We ran DFT (PBEsol) on Ag₃Pt in #221 and found that its mean linear thermal expansion coefficient at 300 K is 13.29 10⁻⁶/K, its mean Grüneisen parameter at 300 K is 2.425, its heat capacity at constant pressure at 300 K is 100.40 J/(mol K) and its entropy at 298.15 K is 160.76 J/(mol K).
We ran PET-OMAD-S (machine-learned potential) on ordered RbI₀.₇₅Br₀.₂₅ in #221 and found that its mean linear thermal expansion coefficient at 300 K is 52.88 10⁻⁶/K, its mean Grüneisen parameter at 300 K is 1.942, its heat capacity at constant pressure at 300 K is 54.12 J/(mol K) and its entropy at 298.15 K is 118.58 J/(mol K).
When NiF2 (P42/mnm) is measured, the standard entropy is 74 J/(mol K) (tetragonal, 298 K) and the heat capacity is 64.1 J/(mol K) (298 K). When rutile-type nickel fluoride (NiF2) is calculated with harmonic phonons (r2SCAN+U, with PBE+U's Born charges), the ratio of the lowest phonon gap's upper edge to its lower (1 if there is no gap) by r2SCAN+U is 1, the zero-point energy by r2SCAN+U is 54.2 meV per atom, the vibrational entropy at 298 K by r2SCAN+U is 64.5 J/(mol K) and the harmonic heat capacity at 298 K by r2SCAN+U is 62.4 J/(mol K).
We ran DFT (PBEsol) on SrGaSnH in #156 and found that its lowest optical phonon at the zone centre (negative if imaginary) is 107.3 cm⁻¹, its mean linear thermal expansion coefficient at 300 K is 15.54 10⁻⁶/K, its thermal expansion coefficient across the c axis at 300 K is 12.23 10⁻⁶/K, its thermal expansion coefficient along the c axis at 300 K is 22.16 10⁻⁶/K, its mean Grüneisen parameter at 300 K is 1.220 and its heat capacity at constant pressure at 300 K is 81.28 J/(mol K).
We ran DFT (PBEsol) on Ta₃V in #225 and found that its mean linear thermal expansion coefficient at 300 K is 7.253 10⁻⁶/K, its mean Grüneisen parameter at 300 K is 1.757, its heat capacity at constant pressure at 300 K is 101.24 J/(mol K) and its entropy at 298.15 K is 154.60 J/(mol K).
When AlB2-type ScB2 in P6/mmm is calculated with DFT (PBEsol), the entropy at 298.15 K is 33.39 J/(mol K).
When InSb (F-43m) is measured, the linear thermal expansion coefficient is 5.37 10⁻⁶/K (295 K), the Grüneisen parameter is 0.8, the heat capacity is 49.4 J/(mol K) (cubic, 300 K) and the standard entropy is 87.2 J/(mol K) (298 K). When zinc-blende indium antimonide (InSb) is calculated with PET-OMAD-S (machine-learned potential), the mean linear thermal expansion coefficient at 300 K is 0.300 10⁻⁶/K, the mean Grüneisen parameter at 300 K is 0.036, the heat capacity at constant pressure at 300 K is 48.34 J/(mol K) and the entropy at 298.15 K is 87.60 J/(mol K).
We ran PET-OMAD-S (machine-learned potential) on NbIr3 in Pm-3m and found that its lowest optical phonon at the zone centre (negative if imaginary) is 136.4 cm⁻¹, its mean linear thermal expansion coefficient at 300 K is 6.045 10⁻⁶/K, its mean Grüneisen parameter at 300 K is 2.044, its heat capacity at constant pressure at 300 K is 96.24 J/(mol K) and its entropy at 298.15 K is 135.36 J/(mol K).